Calculated properties

| Compound | Space group | Functional | Bulk modulus B$_{0}$ [GPa] | observed |
|---|---|---|---|---|
| CaGe(PO$_{4}$)$_{2}$ | C2/c | r2SCAN | 92 | - |
| Nb$_{4}$Fe$_{4}$Si$_{7}$ | I4/mmm | r2SCAN | 193 | - |
| Ti8C5O3 | R-3m | r2SCAN | 250 | - |
| RbTaN$_{2}$ | R$\bar{3}$m | SevenNet-0 (machine-learned potential) | 139 | - |
| ThCo$_{2}$Al$_{10}$ | Cmcm | r2SCAN | 119 | - |
| Cs4NiPdSbP3 | Imm2 | r2SCAN | 17 | - |
| V$_{2}$Nb$_{2}$CN | P3m1 | PBEsol | 237 | - |
| VO2 | P21/c | r2SCAN | 161 | bulk modulus = 213 GPa (monoclinic M1, 300 K, high-pressure powder XRD) |